Computed values

monoclinic Cu2ZnGeTe2S2 (No. 5) by r2SCAN meta-GGA => isochoric specific heat at 298 K 0.320 J/(g K)
triclinic CuTaO3 (No. 2) by r2SCAN meta-GGA => calculated least direct gap 1.81 eV [experiment: CuTaO3 (R-3c): band gap = 2.23 eV (powder, diffuse reflectance)]
anti-Ruddlesden–Popper Ca4As2O by r2SCAN meta-GGA => mean on site force constant (Ca) 92 N/m, mean on site force constant (As) 81 N/m, mean on site force constant (O) 133 N/m
orthorhombic Sc3MnC4 (No. 71) by r2SCAN meta-GGA => nearest neighbours (C–C) 1.46 Å, nearest neighbours (Mn–C) 2.11 Å, nearest neighbours (Sc–C) 2.34 Å
tetragonal ZnSnAs2(101)/tetragonal ZnGeAs2(101) stack, coincidence cell 2 by r²SCAN+rVV10 => work of separation 1.68 J/m², shortest distance across 2.42 Å, interface dipole -0.06 eV
monoclinic Y2Mg3Rh2 (No. 12) by r2SCAN meta-GGA => formation energy -0.52 eV per atom
MnGa2TeS3 (P1) by r2SCAN meta-GGA => sizes of spin moments (with spin-orbit coupling, Mn) 4.20 μB
NaAg2CrBr6 (R3) by r²SCAN+U+rVV10 => effective density of valence states at 300 K 7.6e+20 per cm³, distance to the next valence band of its spin 0.00 eV, distance to the valence top of the other spin 0.03 eV
triclinic (N2H6)2(N2H5)2(P6O18) (No. 2) by r²SCAN+rVV10 => energy above hull 108 meV/atom, cohesive energy 4.20 eV/atom, density 2.00 g/cm³
orthorhombic Ba2HfS4 (No. 62) by r²SCAN+rVV10 => energy above hull 102 meV/atom, cohesive energy 5.51 eV/atom, density 4.72 g/cm³, formation energy with spin-orbit coupling -2.159 eV/atom
orthorhombic TaMo3 (No. 71), strained +1.5% in shear between [010] and [001] by DFT (PBEsol) => lowest optical phonon at the zone centre (negative if imaginary) 165.6 cm⁻¹
TiCu3 (Pmmn), -1% uniaxial strain along [010] by PET-OMAD-S (machine-learned potential) => lowest optical phonon at the zone centre (negative if imaginary) 111.4 cm⁻¹
orthorhombic Fr2AgCoF6 (No. 71) by r²SCAN+U => net magnetic moment 0.00 μB per atom
orthorhombic HgBeSe2 (No. 33), selenium-on-mercury antisite by r²SCAN with HSE06 band edges => transition level above valence band (+2/+1) 0.14 eV, transition level below conduction band (+2/+1) 1.78 eV, transition level above valence band (+1/0) 0.43 eV, transition level below conduction band (+1/0) 1.49 eV, transition level above valence band (0/-2) 1.40 eV, transition level below conduction band (0/-2) 0.51 eV
orthorhombic Cu3AsSe4 (No. 31) by r2SCAN meta-GGA => mean Bader basin volume (Cu) 14.9 Å³, mean Bader basin volume (As) 19.4 Å³, mean Bader basin volume (Se) 26.6 Å³
In2SrF4 (I4/mmm) by rVV10 => bulk modulus 30 GPa